First-principles data

Crystal & Space group & System & Functional & Remark & Result & observed \\
\hline
tetragonal ordered Sn$_{0.5}$Ge$_{0.25}$Si$_{0.25}$ & P-4m2 & +1% strain applied along the [001] axis & DFT-r2SCAN & - & mean transverse strain -0.288 % & - \\
Cs2AgCrCl6 & Fm-3m & - & r2SCAN+U+rVV10 & - & formation energy -1.69 eV per atom & - \\
monoclinic RbBS$_4$ & C2/c & - & DFT (LDA) & - & depth of absorption at 30.4 nm by TDDFT 103.0 nm; depth of absorption at 58.4 nm by TDDFT 12.5 nm; reflectance at 30.4 nm by TDDFT 0.35 %; reflectance at 58.4 nm by TDDFT 8.3 %; depth of absorption at 30.4 nm over that at 58.4 nm 8.3 & - \\
hexagonal BeLiSb & P6$_3$mc & - & an optimally tuned hybrid (PBE-based, with a spin-orbit correction) & - & theoretical excess of the least direct gap over the band gap, by the optimally tuned hybrid 0.40 eV & - \\
trigonal Al$_2$YSi$_2$ & P-3m1 & - & r2SCAN+rVV10 & - & volume 19.9 Å³ per atom & volume = 20.06 Å³/atom (diffraction) \\
B3 BeTe & - & +1% strain along the [111] axis, no transverse cell relaxation & DFT-PBEsol & - & mean distance to the nearest neighbour 2.433 Å; shortest distance from Te to its first shell of neighbours 2.433 Å; longest distance from Te to its first shell of neighbours 2.444 Å & - \\
MgH2 & I41/amd & - & DFT-HSE06 & - & theoretical band gap 4.61 eV & - \\
Li2MgAu3 & P4/mmm & - & phonons alone in r2SCAN, at 300 K & - & mean free path of electrons at 300 K in r2SCAN 13.5 nm & - \\
dolomite-type MnSnB$_2$O$_6$ & - & - & DFT-PBE & - & magnetic moment 0.00 μB per atom & saturation moment per atom = 0.502 μB (powder, in a saturating field, 1.8 K, saturation magnetization in fields up to 14 T) \\
rhombohedral Au$_3$Rb$_3$As$_2$ & R-3m & - & DFT-PBE & - & volume 31.9 Å³ per atom & - \\
hexagonal InTlSeS & P6$_3$/mmc & - & DFT-HSE06 & - & theoretical band gap 0.87 eV & - \\
cubic PdIr$_3$ & Pm-3m & - & DFT-PBE & - & volume 14.6 Å³ per atom & - \\
KCoS2 & I-4m2 & - & DFT-r2SCAN & - & magnetic moment 0.00 μB per atom & - \\
Si: the Si(001) surface with 1 P and 1 H added, structure 347be5 & - & - & DFT-r2SCAN & - & energy from the start -0.65 eV & - \\
CaF2-type Ga$_2$Pt & - & - & DFT-PBE & - & formation energy -0.57 eV per atom & - \\
rhombohedral Pb$_2$O$_3$ & R3c & - & DFT-r2SCAN & - & density 10.01 g/cm³; cohesive energy 3.89 eV/atom & Pb2O3 (monoclinic, P21/c): density = 10.05 g/cm³ \\
tetragonal IrFeRa$_3$O$_7$ & I4mm & - & r2SCAN+U & - & magnetic moment 0.00 μB per atom & - \\
monoclinic BiRbSbF$_7$ & P2$_1$ & - & DFT-r2SCAN & - & formation energy -2.65 eV per atom & - \\
Ca3Y7Si6 & P-62m & - & DFT-r2SCAN & - & magnetic moment 0.06 μB per atom & - \\
wurtzite ZnS & P63mc & - & PET-OMAD-S (machine-learned potential) & - & mean lattice thermal conductivity at 300 K 40.25 W/(m K); lattice thermal conductivity across the c axis at 300 K 40.60 W/(m K); lattice thermal conductivity along the c axis at 300 K 39.54 W/(m K); mean lattice thermal conductivity at 300 K with a single isotope of each element 45.67 W/(m K) & ZnS (F-43m): thermal conductivity = 27 W/(m K) (m-ZnS grade); ZnS (wurtzite, P63mc): thermal conductivity = 27 W/(m K) (in the basal plane); ZnS (zincblende, F-43m): thermal conductivity = 0.264 W/(cm K) (273 K) \\
B20 FeSi & - & - & DFT-HSE06 & doubtful: the step to a band edge, which was taken from another method's bands, may not hold here & theoretical band gap 1.41 eV & band gap = 0.04 eV (approximate value, correlation-induced gap) \\
tetragonal PtPd$_2$Mg$_2$Na & P4/mmm & wavelength: 633, thickness: 10 & DFT-r2SCAN & - & least plasma energy over polarisations 4.59 eV; ratio of the second-greatest to the greatest of the three principal plasma energies 1; reflectance at 633 nm 63 %; plasmonic quality −ε1/ε2 at 633 nm 0.62; lightness L* 83; redness a* 0.00 & - \\
cubic LiI & Fm-3m & -2% strain applied along the [001] axis & MACE-MPA-0 (machine-learned potential) & without LO-TO splitting & highest zone-center phonon 142 cm⁻¹ & LiI (Fm-3m): highest zone-centre phonon = 144 cm⁻¹ (film, far-infrared transmission) \\
Li4In & R-3m & - & DFT-r2SCAN & - & formation energy -0.25 eV per atom & - \\